Simulation summary

Calculations on magnetoplumbite-type lead hexaaluminate with r²SCAN yield a computed min. direct gap of 5.20 eV and a computed band gap including spin-orbit coupling of 4.46 eV.
With HSE06, we obtain for ZnCrVO4 (Imma) a computed min. direct gap of 2.93 eV.
Calculations on corundum-type Mg4Nb2O9 with LDA yield a computed min. direct gap of 3.71 eV.
Calculations on rock-salt InN (Fm-3m) with HSE06 yield a computed min. direct gap of 1.83 eV and a computed band gap including spin-orbit coupling of 0.95 eV. In the lab, InN (P63mc) shows a band gap of 0.7 eV (photoluminescence). In the lab, InN (wurtzite, P63mc) shows a band gap of 0.69 eV (298 K).